First-principles data

Formula, Symmetry, System, Method, Result, lab value
Cs₂NaSb, F4̄3m, -, DFT (r2SCAN), volume 41 Å³/atom, -
hcp Cd, P6₃/mmc, at 2 GPa, DFT (PBEsol), volume 20 Å³/atom, Cd (P63/mmc) at ambient pressure: volume = 21.59 Å³/atom (diffraction)
KYO₂, R3̄m, -, PBE0, calculated band gap 6.4 eV, -
ordered Mg₀.₅Zn₀.₅Te, P4̄m2, -, MACE-MPA-0+D3(BJ) (machine-learned potential), volume 31 Å³/atom, -
RbAgTiF₆, P312, -, DFT (r2SCAN), density 3.50 g/cm³; energy above competing phases 33 meV/atom; cohesive energy 4.55 eV/atom, -
Zn₂(NH₂)F₃, C2, -, DD-r2SCANH with spin-orbit coupling, calculated band gap 6.9 eV, -
double perovskite Ca₂AlNbO₆, -, -, DFT (r2SCAN), density 4.44 g/cm³; energy above competing phases -26 meV/atom; cohesive energy 6.41 eV/atom, -
BaTeF6, Fdd2, -, DFT (r2SCAN), density 4.88 g/cm³; energy above competing phases -1 meV/atom; cohesive energy 4.22 eV/atom, -